First-principles data

LuScF6 (Fm-3m) by DFT-r2SCAN → V/N 17.8 Å3/atom
CrB-type tantalum monoboride by RPBE → density of electronic states g(E) within roughly 0.2 eV on either side of the Fermi level 0.215 states/eV per atom, Fermi velocity averaged over the Fermi surface 6.386 10⁵ m/s
rocksalt titanium monocarbide (Fm3̄m, #225) by DFT-PBE → V/N 10.2 Å3/atom [experiment: volume = 10.13 Å³/atom (diffraction)]
TaVS₈ (P422, #89), on the lattice of TaNbS8 by DFT-HSE06 (remark: doubtful) → highest spin magnetic moment among all atomic sites 1.666 Bohr magnetons